Calculated properties

[DFT (r2SCAN)] MnPt9Zn2 intermetallic (No. 123): log moment slope with log volume = 0.48, hydrostatic bulk modulus = 232 GPa
[DFT (r2SCAN)] FePd5Pt6 intermetallic (No. 65): log moment slope with log volume = 0.99, hydrostatic bulk modulus = 224 GPa
[DFT (r2SCAN)] Y4C2As (No. 63): log moment slope with log volume = -0.22, hydrostatic bulk modulus = 97.3 GPa
[DFT (r2SCAN)] MoCrRhIr (Pmmm): log moment slope with log volume = 2.61, hydrostatic bulk modulus = 246 GPa
[DFT (r2SCAN)] Ti3ZnIn2 (P4/mmm): log moment slope with log volume = 1.61, hydrostatic bulk modulus = 105 GPa
[r2SCAN+rVV10] barium gallium arsenide Ba3GaAs (No. 12): log moment slope with log volume = 0.80, hydrostatic bulk modulus = 21.3 GPa
[r2SCAN+U] LiNi(SO4)F (P-1): log moment slope with log volume = 0.00, hydrostatic bulk modulus = 69.7 GPa
[DFT (r2SCAN)] Ba12Pd6Au intermetallic (No. 204): log moment slope with log volume = 0.36, hydrostatic bulk modulus = 15.6 GPa
[DFT (r2SCAN)] Ni3Sn-type SnMn3: log moment slope with log volume = 0.57, hydrostatic bulk modulus = 76.3 GPa; vs measured: bulk modulus 64.5 GPa (hexagonal kagome, antiferromagnetic, single crystal, 300 K, resonant ultrasound spectroscopy)
[DFT (r2SCAN)] Gd2Te4O11 (No. 15): log moment slope with log volume = 0.01, hydrostatic bulk modulus = 53.2 GPa
[DFT (r2SCAN)] Ta2CrMn8Al intermetallic (No. 8): log moment slope with log volume = 1.86, hydrostatic bulk modulus = 82.2 GPa
[DFT (r2SCAN)] LaMnS3 (Pnma): log moment slope with log volume = 0.29, hydrostatic bulk modulus = 79.5 GPa
[DFT (r2SCAN)] ZnMn4Se8 (F-43m): log moment slope with log volume = 0.60, hydrostatic bulk modulus = 50.9 GPa
[DFT (r2SCAN)] Mg2Zr intermetallic (No. 139): log moment slope with log volume = 0.89, hydrostatic bulk modulus = 56.9 GPa
[DFT (r2SCAN)] YSc4Mg (P4/mmm): log moment slope with log volume = 0.31
[DFT (r2SCAN)] yttrium iron germanide YFeGe2 (No. 11): log moment slope with log volume = 1.89, hydrostatic bulk modulus = 92.4 GPa
[r2SCAN+U] Ba3Cr2O7 (P-1): log moment slope with log volume = 0.34, hydrostatic bulk modulus = 95.3 GPa
[DFT (r2SCAN)] Sc6CoRh2 (Fmmm): log moment slope with log volume = -0.99, hydrostatic bulk modulus = 70.0 GPa
[DFT (r2SCAN)] MnNi2CuN (P4/mmm): log moment slope with log volume = 0.64, hydrostatic bulk modulus = 189 GPa
[DFT (r2SCAN)] scandium copper antimonide Sc6CuSb2 (No. 189): log moment slope with log volume = 0.65, hydrostatic bulk modulus = 74.8 GPa
[DFT (r2SCAN)] barium manganese iridium phosphide BaMnIrP2 (No. 119): log moment slope with log volume = 1.16, hydrostatic bulk modulus = 72.0 GPa
[DFT (r2SCAN)] MgPtSbO6 (P-31c): log moment slope with log volume = 0.09, hydrostatic bulk modulus = 125 GPa
[DFT (r2SCAN)] calcium nickel nitride Ca8NiN2 (No. 12): log moment slope with log volume = -1.75, hydrostatic bulk modulus = 33.4 GPa
[DFT (r2SCAN)] Ti3Co4Sn intermetallic (No. 123): log moment slope with log volume = 1.75, hydrostatic bulk modulus = 165 GPa
[DFT (r2SCAN)] NbFe2 intermetallic (No. 227): log moment slope with log volume = 1.15, hydrostatic bulk modulus = 182 GPa
[DFT (r2SCAN)] CoAuSnSe3 (Cmcm): log moment slope with log volume = 0.22, hydrostatic bulk modulus = 55.9 GPa
[DFT (r2SCAN)] manganese germanide MnGe2 (No. 140): log moment slope with log volume = 1.70, hydrostatic bulk modulus = 87.2 GPa
[r2SCAN+U] rubidium nickel fluoride RbNi2F6 (No. 227): log moment slope with log volume = 0.25, hydrostatic bulk modulus = 64.4 GPa
[DFT (r2SCAN)] TaNb3Mn8 (P1): log moment slope with log volume = 2.08, hydrostatic bulk modulus = 96.1 GPa
[r2SCAN+U] Cu3V4O12 (Cm): log moment slope with log volume = -2.10, hydrostatic bulk modulus = 159 GPa
[r2SCAN+U] magnesium indium molybdenum fluoride MgInMoF6 (No. 163): log moment slope with log volume = 0.01, hydrostatic bulk modulus = 34.9 GPa
[DFT (r2SCAN)] FePd2Cu intermetallic (No. 139): log moment slope with log volume = 0.20, hydrostatic bulk modulus = 179 GPa